Computed values

VO in No. 59, temperature: 300 | Boltzmann equation in the hybrid HSE06 (remark: without scattering by spins) | orientationally averaged κph at T = 300 K from the BTE with HSE06 force constants 54.76 W/mK | κL along the lowest-κ direction at 300 K (HSE06, BTE) 46.30 W/mK | ratio of maximum to minimum directional lattice thermal conductivity at 300 K from the Boltzmann transport equation with HSE06 1.40
Ga₂Al₂Sb₂O₉ in No. 55, temperature: 300 | Boltzmann equation in the hybrid HSE06 | orientationally averaged κph at T = 300 K from the BTE with HSE06 force constants 4.87 W/mK | κL along the lowest-κ direction at 300 K (HSE06, BTE) 3.80 W/mK | ratio of maximum to minimum directional lattice thermal conductivity at 300 K from the Boltzmann transport equation with HSE06 1.68 | HSE06 mean relative line width of the phonon modes at 300 K from the Peierls-Boltzmann equation 2.87 % | coherence fraction κC/κL at 300 K (HSE06, BTE) 9.18 %
Cs₂CuTaSe₄ in No. 70, temperature: 300 | Boltzmann equation in the hybrid HSE06 | orientationally averaged κph at T = 300 K from the BTE with HSE06 force constants 0.38 W/mK | κL along the lowest-κ direction at 300 K (HSE06, BTE) 0.20 W/mK | ratio of maximum to minimum directional lattice thermal conductivity at 300 K from the Boltzmann transport equation with HSE06 3.59 | mean phonon Γ/ω (HSE06, 300 K) 6.2 % | off-diagonal share of the phonon thermal conductivity at 300 K calculated with HSE06 26 %
Cu3PdO4 in Cmmm, temperature: 300 | Boltzmann equation in the hybrid HSE06 (remark: without scattering by spins) | orientationally averaged κph at T = 300 K from the BTE with HSE06 force constants 65.85 W/mK | κL along the lowest-κ direction at 300 K (HSE06, BTE) 49.18 W/mK | ratio of maximum to minimum directional lattice thermal conductivity at 300 K from the Boltzmann transport equation with HSE06 1.77
Cu₃AsSe₂S₂ in No. 5, temperature: 300 | Boltzmann equation in the hybrid HSE06 | orientationally averaged κph at T = 300 K from the BTE with HSE06 force constants 2.82 W/mK | κL along the lowest-κ direction at 300 K (HSE06, BTE) 2.45 W/mK | ratio of maximum to minimum directional lattice thermal conductivity at 300 K from the Boltzmann transport equation with HSE06 1.28 | HSE06 mean relative line width of the phonon modes at 300 K from the Peierls-Boltzmann equation 4.33 % | coherence fraction κC/κL at 300 K (HSE06, BTE) 4.24 %
Sc₃GaO₆ in No. 148, temperature: 300 | Boltzmann equation in the hybrid HSE06 | orientationally averaged κph at T = 300 K from the BTE with HSE06 force constants 12.33 W/mK | κL along the lowest-κ direction at 300 K (HSE06, BTE) 11.68 W/mK | ratio of maximum to minimum directional lattice thermal conductivity at 300 K from the Boltzmann transport equation with HSE06 1.08 | HSE06 mean relative line width of the phonon modes at 300 K from the Peierls-Boltzmann equation 1.59 % | coherence fraction κC/κL at 300 K (HSE06, BTE) 6.55 %
half-Heusler HfCoSb in F-43m, temperature: 300 | Boltzmann equation in the hybrid HSE06 | orientationally averaged κph at T = 300 K from the BTE with HSE06 force constants 23.39 W/mK | κL along the lowest-κ direction at 300 K (HSE06, BTE) 23.39 W/mK | ratio of maximum to minimum directional lattice thermal conductivity at 300 K from the Boltzmann transport equation with HSE06 1.00 | HSE06 mean relative line width of the phonon modes at 300 K from the Peierls-Boltzmann equation 0.45 % | coherence fraction κC/κL at 300 K (HSE06, BTE) 0.29 %; vs measured: thermal conductivity 14.5 W/(m K) (polycrystal, 300 K, laser flash)
LiCu₂TaS₄ in No. 111, temperature: 300 | Boltzmann equation in the hybrid HSE06 | orientationally averaged κph at T = 300 K from the BTE with HSE06 force constants 4.29 W/mK | κL along the lowest-κ direction at 300 K (HSE06, BTE) 1.93 W/mK | ratio of maximum to minimum directional lattice thermal conductivity at 300 K from the Boltzmann transport equation with HSE06 2.83 | HSE06 mean relative line width of the phonon modes at 300 K from the Peierls-Boltzmann equation 4.08 % | coherence fraction κC/κL at 300 K (HSE06, BTE) 2.74 %